DFT (r2SCAN) gives ordered Hf₀.₇₅Zr₀.₂₅P (P3m1, trigonal) a minimum hafnium–phosphorus bond distance d_min of 2.55 Å and a minimum zirconium–phosphorus bond distance d_min of 2.58 Å.
DFT (PBEsol) predicts that As₃In₄PRb₄ (P1, triclinic) has an E_f of -0.40 eV atom⁻¹.
PET-OMAD-S (machine-learned potential) predicts that ordered AlP₀.₂Sb₀.₈ (I4̄, tetragonal) has a lowest zone-center optical phonon frequency (negative if imaginary) of 78.93 cm^-1, an average κ_L at 300 K of 23.03 W/mK, a lattice thermal conductivity perpendicular to the c axis at 300 K of 23.58 W/mK, a κ_L along the c axis at 300 K of 21.94 W/mK and an isotropic average of the lattice thermal conductivity tensor at 300 K in the absence of isotopic disorder of 23.32 W/mK.
r²SCAN with HSE06 band edges predicts that Ti on Ta's site in Y3TaO7 (C2221) (remark: further charges may be stable) has a zero-phonon line energy E_ZPL for capture of an electron by the defect with charge 0 of 4.20 eV, a relaxation energy for electron capture in charge state 0 of 1.28 eV, an average vibrational quantum for electron capture by a centre of charge 0 of 53 meV, a lower limit of the Huang-Rhys parameter for electron capture at q = 0 of 24.3, a classical barrier for nonradiative electron capture in the 0 charge state of 1.67 eV and a luminescence peak if a centre of charge 0 captures an electron radiatively of 2.92 eV.
DFT (r2SCAN) gives AuTa₃ (Cmmm, orthorhombic) (at 8 GPa) an atomic volume of 17.1 Å³/atom. In the lab, AuTa3 (Pm-3n) at ambient pressure shows a volume of 17.78 Å³/atom (diffraction).
DFT (r2SCAN) gives Sb₂Sc₇Te₂ (Imm2, orthorhombic) an elastic tensor component C44 of 24.8 GPa, an elastic tensor component C55 of 50.4 GPa and an elastic tensor component C66 of 52.5 GPa.
hybrid DFT (HSE06) predicts that the (110) surface of zinc-blende GaP (F-43m) (ending in GaP over GaP, from the bulk band edges) has a surface ionisation energy of 5.74 eV. In experiments on it, the surface ionisation energy is 6.01 eV ((110) face).
r²SCAN shifted to the HSE06 gap gives Al₉KO₁₄ (P2₁/c, monoclinic) a direct optical absorption onset E_onset at 1 μm⁻¹ of 6.50 eV, a calculated onset energy in excess of the band gap E_g of 0.44 eV, a direct optical absorption onset E_onset at 10 μm⁻¹ of 7.62 eV, an α at 589 nm (direct transitions only) of 0.00 per μm and a theoretical maximum power conversion efficiency of a 0.5 μm thick solar cell from direct absorption of 0.0 %.